When CuGa₅Te₈ (C2) is calculated with r²SCAN+rVV10, the compression modulus is 38 GPa. We ran r2SCAN on BaIrInSn (R3m) and found that its compression modulus is 62 GPa. When SrAg2SiSeS3 (P1) is calculated with r2SCAN, the compression modulus is 48 GPa. We ran r2SCAN on GaHf₅S₈ (C2/m) and found that its compression modulus is 57 GPa. When TiCoZn (Cmcm) is calculated with r2SCAN, the compression modulus is 142 GPa. In the lab, SnWO4 (Pnna) shows a bulk modulus of 73.6 GPa (synchrotron powder XRD in a diamond-anvil cell). We ran r²SCAN+rVV10 on SnWO₄ (P-1) and found that its compression modulus is 43 GPa. We ran r2SCAN on ScHf3Pd4 (Pm) and found that its compression modulus is 143 GPa. When LaLu5Ru4Ni2 (I4/mmm) is calculated with PET-OMat-S (machine-learned potential), the compression modulus is 106 GPa. When InAl₃AsSb₃ (Amm2) is calculated with MACE-MPA-0 (machine-learned potential), the compression modulus is 51 GPa. When V₄Cr₃Ir (P4/mmm) is calculated with r2SCAN, the compression modulus is 163 GPa. We ran r2SCAN on YNbFe₄ (F-43m) and found that its compression modulus is 118 GPa. We ran PBEsol on Ag₂LiInBr₂Cl₄ (P1) and found that its compression modulus is 24 GPa. When BiSb₃S₄Te₂ (Pm) is calculated with HSE06+D3(BJ), the compression modulus is 36 GPa. We ran r2SCAN on W₃FeB₄ (Pmm2) and found that its compression modulus is 322 GPa. We ran r2SCAN on Ca₂AsI (R-3m) and found that its compression modulus is 34 GPa. We ran PET-OMat-S (machine-learned potential) on Sm₆ZnCu₂Al₃ (Cmmm) and found that its compression modulus is 57 GPa. When CrVO₃ (R32) is calculated with r²SCAN+U, the compression modulus is 229 GPa. When BaZn₂SbAs (P4/nmm) is calculated with r2SCAN, the compression modulus is 54 GPa. When CaCd2ZnTe4 (I-4) is calculated with r²SCAN+rVV10, the compression modulus is 40 GPa. When Sr₂NiAl₂Ga (P-6m2) is calculated with BLYP, the compression modulus is 43 GPa. We ran PET-OMat-S (machine-learned potential) on Na₃Li₅Te₄ (P-43m) and found that its compression modulus is 23 GPa. We ran PBEsol on HfMo₅ (Cmmm) (constrained to the TiMo₅ lattice) and found that its compression modulus is 292 GPa. We ran r2SCAN on TiRuZn (I4mm) and found that its compression modulus is 175 GPa. When CaLa₆Mg (C2/m) is calculated with r2SCAN, the compression modulus is 21 GPa. When ScZr₅C₆ (C2/m) is calculated with r2SCAN, the compression modulus is 217 GPa. When Rb₂HfO₃ (Cmc2₁) is calculated with r2SCAN, the compression modulus is 36 GPa. We ran r2SCAN on LaCu₅Al₇ (Imm2) and found that its compression modulus is 112 GPa. We ran r²SCAN+rVV10 on Li2In4AlAs3Se4 (C2) and found that its compression modulus is 46 GPa. When delta′-LiAl₃ (Pm-3m) is calculated with optB88-vdW, the compression modulus is 60 GPa. We ran r2SCAN on NdOs₄P₁₂ (Im-3) and found that its compression modulus is 188 GPa. We ran HSE06 on Pd₂Ag₂Al (I4/mmm) and found that its compression modulus is 120 GPa. When CuCdO₂ (I4/mcm) is calculated with r²SCAN+U, the compression modulus is 133 GPa.